[HSE] Mg₂CdSn₂Te₅ (space group #160): calculated direct gap Eg,dir = 1.083 eV
[HSEsol] NaLiSeO₄ (space group #82), (100) surface plane, 13.2 Å film: calculated direct gap Eg,dir = 5.798 eV
[LDA] MgTiSe₃ (space group #148): calculated direct gap Eg,dir = 0.583 eV
[AM05] SrPtO₃ (space group #74): calculated direct gap Eg,dir = 0.202 eV
[HSE06+D3] ScInS₃ (space group #11): calculated direct gap Eg,dir = 2.947 eV
[HSE] Cd₃Se₂Te (space group #9): calculated direct gap Eg,dir = 1.432 eV
[LDA] C₁₁H₈BrN₃O (space group #2), at 4 GPa: calculated direct gap Eg,dir = 1.964 eV
[HSE] Cd3Al2O6 (space group R3m): calculated direct gap Eg,dir = 1.240 eV
[HSE] Ba₄PI₄Br (space group #12), -0.8% biaxial strain in the (100) plane: calculated direct gap Eg,dir = 2.361 eV
[HISS+SOC] Ag₃Mg₂BiO₆ (space group #12): calculated direct gap Eg,dir = 2.339 eV
[PBE0] beta-Ga2O3 (space group C2/m), +2% uniaxial strain along [010], other dimensions held: calculated direct gap Eg,dir = 4.701 eV; vs experiment: unstrained Ga2O3 (β, monoclinic, C2/m): smallest direct gap = 4.76 eV
[DD-RSH-CAM] trirutile magnesium ditantalate, +1.6% uniaxial strain along [110]: calculated direct gap Eg,dir = 5.499 eV; vs experiment: unstrained MgTa2O6 (P42/mnm): band gap = 4.28 eV (absorption edge in optical transmission)